Calculations on InAl3Ga3P4Sb3 (Cm) (+3% biaxial strain in the (001) plane) with r2SCAN yield an atomic volume of 25 Å³/atom.
With r2SCAN, we obtain for Cr3 N1 (C222₁, #20) an atomic volume of 11 Å³/atom.
With r2SCAN+rVV10, we obtain for In4As3P (Pmm2) an atomic volume of 27 Å³/atom.
In the lab, unstrained VPt3 (I4/mmm) shows a volume of 14.58 Å³/atom (diffraction). Calculations on D022 VPt₃ (I4/mmm, #139) ((100) biaxial strain, ε = +1%) with BEEF-vdW yield an atomic volume of 15 Å³/atom.
Calculations on H6 Hg1 K2 Zn2 (P1̄, #2) with r2SCAN yield an atomic volume of 19 Å³/atom.
With r2SCAN+rVV10, we obtain for Ce3 Cr1 Rb3 Se8 (R3̄m, #166) an atomic volume of 32 Å³/atom.
When C9H6OS (Pc) is measured, the volume is 10.99 Å³/atom (293 K, diffraction). Calculations on C9H6OS (Pc) with r2SCAN+rVV10 yield an atomic volume of 10 Å³/atom.
Calculations on Cr2 Pa1 Se6 (C2/m, #12) with r2SCAN+rVV10 yield an atomic volume of 24 Å³/atom.
Experiment gives unstrained C5H4N2O2 (P21/m) a volume of 10.17 Å³/atom (293 K, diffraction). Calculations on C₅H₄N₂O₂ (P2₁/m, #11) (-2% [010] uniaxial strain) with optB88-vdW yield an atomic volume of 9 Å³/atom.
With r2SCAN, we obtain for Mg1 Sn3 (Pm3̄m, #221) an atomic volume of 25 Å³/atom.
With r2SCAN, we obtain for Ru3 Si1 Y2 (P6₃/mmc, #194) an atomic volume of 17 Å³/atom.
In experiments on MgF2 (P42/mnm), the volume is 10.87 Å³/atom (diffraction). With r2SCAN, we obtain for alpha-PbO2-type MgF₂ an atomic volume of 11 Å³/atom.